Simulation summary

crystal; space group; case; method; remark; theoretical bandgap [eV]; expt.
Sr3Si0.875Ge0.125O; Pnma; random alloy; HSE06; -; 0.69; -
Co5Cu3; R-3m; (0001) in-plane biaxial strain of +0.75%; PBEsol+DMFT; -; 0.00; -
Ba3SrMg; Pm-3m; -; r²SCAN; -; 0.00; -
V2O5; I4/mmm; in the Nb2O5 lattice; LDA; -; 0.00; unstrained V2O5 (Pmmn): band gap 2.3 eV
Mg5Te4S; I-4; start: r²SCAN; GW (G0W0 from r²SCAN); -; 4.13; -
La3SbSe2; C2/m; -; r²SCAN; -; 0.00; -
Ta2Pd; I4/mcm; -; PBEsol; -; 0.00; -
Ga2SbP; I-42d; -; HSE06+D3; -; 1.59; -
Y16MnGa15O48; P-1; -; r²SCANh; -; 2.41; -
Fr2TlGaCl6; Fm-3m; in the Fr2TlInCl6 lattice; AK13; -; 3.74; -
NaLiMoF6; C2/c; -; HSE06; -; 2.33; -
ThHg2; P63/mmc; -; r²SCAN; -; 0.00; -
Mg2AlSbN4; Pmn2_1; +1.5% [001] uniaxial strain; HSE06; -; 3.07; -
MgSb4Te7; P-3m1; -; HSE06; -; 0.40; -
Mg2ZnCu2O5; Imm2; -; HSE06; doubtful; 1.80; -
BaIr2B2; I4/mmm; -; HSEsol; -; 0.00; -
C4H12F3FeN2O4S; P-1; -; HSE06; -; 3.99; -
Ti2RhN; R-3m; -; r²SCAN; -; 0.00; -
Cs2ZrI4Cl2; C2/m; -; HSE06; -; 2.91; -
V6FePt; Amm2; -; r²SCAN; -; 0.00; -
C17H16O4S2; C2/c; -; HSE06; -; 3.62; -
LaYO3; P2_1/m; -; HSE06; -; 4.21; -
Na2CuAsS4; I-4; -; DD-RSH-CAM with spin-orbit coupling; -; 3.30; -
InGa3P3Sb; R3m; (0001) in-plane biaxial strain of -0.5%; r²SCANh; -; 0.51; -
ZnIn5S8; F-43m; -; r²SCAN; -; 0.00; -
CoCl2·6H2O; C2/m; -; HSE06; -; 4.97; -
ZrTi3Se8; R-3m; -; HSE06; -; 0.12; -
Be2GeSiN4; P-4m2; -; HSE06; -; 4.66; -
Bi2RuO6; P-1; -; HSE06; -; 1.45; -
CsK4CuO2S; P4/mmm; in the RbK4CuO2S lattice; GW (G0W0 from PBEsol); -; 2.65; -
BeCd3S2Te2; R3m; -; r²SCAN; -; 0.58; -
ordered Al0.25In0.75P; P-43m; -3% [111] uniaxial strain; PBE0; -; 2.62; Al0.25In0.75P (alloy, P63mc): band gap 2.05 eV (nanostructure, 300 K, cathodoluminescence)